compound, space group, system, theory, remark, result, lab value
CsBC5, Amm2, -, r²SCAN, -, cell volume per atom 14 Å3/atom, -
RuO2, P42/mnm, +0.5% uniaxial strain along [001], GFN1-xTB (tight binding), -, cell volume per atom 11 Å3/atom, unstrained RuO2 (P42/mnm): volume = 10.46 Å³/atom (diffraction)
CuTe (copper telluride), F-43m, -, r²SCAN, -, formation enthalpy -0.1 eV atom⁻¹, "CuTe (Pmmn): formation enthalpy = -23.6 kJ/mol (powder, 298 K, emf)"
RhAuZn2 intermetallic, P4/mmm, -, r²SCAN, -, density 12.49 g/cm^3; energy above the convex hull of competing phases -21 meV/atom; atomization energy per atom 3.36 eV atom⁻¹; DOS(E_F) 0.17 per eV per atom, -
strained GaP:Mg with N_Mg = 1×10¹³ cm⁻³ and ε = +0.45%, -, -, VASP (r2SCAN), -, binding energy 46.0 meV; r_rms 2.45 nm, -
alpha-MgPd3, I4/mmm, -, r²SCAN, -, density 9.40 g/cm^3; energy above the convex hull of competing phases -9 meV/atom; atomization energy per atom 3.97 eV atom⁻¹; DOS(E_F) 0.93 per eV per atom, -
AlB2-type ZrB2, P6/mmm, at 2.5 GPa, r²SCAN, -, cell volume per atom 10 Å3/atom, ZrB2 (P6/mmm) at ambient pressure: volume = 10.18 Å³/atom (diffraction)
CaCN2, P63/mmc, -, r²SCAN, -, ε(0) 8, -
AgPbF6, P-1, -, r2SCAN+rVV10, -, density 6.09 g/cm^3; energy above the convex hull of competing phases 17 meV/atom; atomization energy per atom 3.25 eV atom⁻¹, -
LiGaO2 (lithium gallium oxide), P4mm, -, rev-vdW-DF2, -, cell volume per atom 14 Å3/atom, LiGaO2 (Pna21): volume = 10.75 Å³/atom (diffraction)
AlBO3, C2/c, -, HSE06, -, "calculated smallest direct band-gap energy E_g,dir 8.84 eV", -
zincblende AlAs, -, uniaxial strain ∥ [001]: +0.8%, PBEsol, without LO-TO splitting, ω_max(Γ) 353 cm^-1, "unstrained AlAs (zinc blende, F-43m): highest zone-centre phonon = 363 cm⁻¹ (Raman)"